DFT results

With r2SCAN+U+rVV10, we obtain for CoAu2F8 in #12 an E_above_hull of 131 meV atom⁻¹, a DOS at the Fermi level of 0.15 per eV per atom, a bare linear specific-heat coefficient γb of 3.7 mJ/(mol K²), a density of 7.11 g/cm³ and a ΔHf (incl. SOC) of -1.391 eV/atom.
Calculations on monazite-type LaCrO4 with r2SCAN+U yield a 50 K vibrational entropy of 10.8 J/(mol K), a 100 K vibrational entropy of 37.8 J/(mol K), a 200 K vibrational entropy of 90.0 J/(mol K), a 298 K vibrational entropy of 132.0 J/(mol K), a 600 K vibrational entropy of 220.8 J/(mol K) and a 1000 K vibrational entropy of 292.8 J/(mol K).
As measured, KZnF3 (Pm-3m) has a linear thermal expansion coefficient of 15 10⁻⁶/K (295 K, X-ray diffraction). Calculations on perovskite KZnF3 in #221 with GGA-PBEsol yield an average linear thermal expansion coefficient at 300 K of 15.55 ppm/°C, an overall Grueneisen parameter (T = 300 K) of 1.339, a Cp at 300 K of 115.05 J/(mol K) and an entropy at 298.15 K of 150.25 J/(mol K).
Calculations on Sc2Mg2Rh3 in #166 with r²SCAN yield an E_above_hull of 115 meV atom⁻¹, an E_coh of 4.67 eV/atom, a DOS at the Fermi level of 0.40 per eV per atom, a bare linear specific-heat coefficient γb of 6.58 mJ/(mol K²) and a density of 5.96 g/cm³.
With r²SCAN, we obtain for non-crystalline N0.4Si0.36W0.24 (remark: a learned potential made the glass; the alloy has partly unmixed) a DOS at the Fermi level of 0.18 per eV per atom and a bare electronic specific heat coefficient of 0.51 ×10⁻⁴ k_B/K per atom.
With r²SCAN, we obtain for Ca2(Se2O5)(SeO3) in #2 a 50 K vibrational entropy of 26 J/(mol K), a 100 K vibrational entropy of 84 J/(mol K), a 200 K vibrational entropy of 199 J/(mol K), a 298 K vibrational entropy of 290 J/(mol K), a 600 K vibrational entropy of 485 J/(mol K) and a 1000 K vibrational entropy of 642 J/(mol K).
Calculations on Ba3GeO5 in P4/ncc with r²SCAN yield a CV at 50 K of 61.2 J/(mol K), a CV at 100 K of 116.1 J/(mol K), a CV at 200 K of 166.5 J/(mol K), a CV at 298 K of 189.9 J/(mol K), a CV at 600 K of 213.3 J/(mol K) and a CV at 1000 K of 220.5 J/(mol K).
Calculations on TaTiSe4 in #10 with PBEsol+DMFT yield an electronic specific heat coefficient of 6.678 mJ/(mol K²).
Calculations on Sr2MgIn7 in P-4m2 with r²SCAN yield an E_above_hull of 4 meV atom⁻¹, an E_coh of 2.63 eV/atom, a DOS at the Fermi level of 0.25 per eV per atom, a bare linear specific-heat coefficient γb of 6.0 mJ/(mol K²) and a density of 5.85 g/cm³.
With PBEsol+DMFT, we obtain for the (1 1 0) face of TmPd2Sn in #225 (4.7 Å slab) an electronic specific heat coefficient of 3.820 mJ/(mol K²).
Calculations on Zr8Co3Pd in #21 with r²SCAN yield an E_above_hull of 53 meV atom⁻¹, an E_coh of 5.55 eV/atom, a DOS at the Fermi level of 1.00 per eV per atom, a bare linear specific-heat coefficient γb of 28.3 mJ/(mol K²) and a density of 7.39 g/cm³.
With r²SCAN, we obtain for ZrRhGa5 in #123 an E_above_hull of 0.0 meV atom⁻¹, an E_coh of 4.17 eV/atom, a DOS at the Fermi level of 0.31 per eV per atom, a bare linear specific-heat coefficient γb of 5.11 mJ/(mol K²) and a density of 7.66 g/cm³.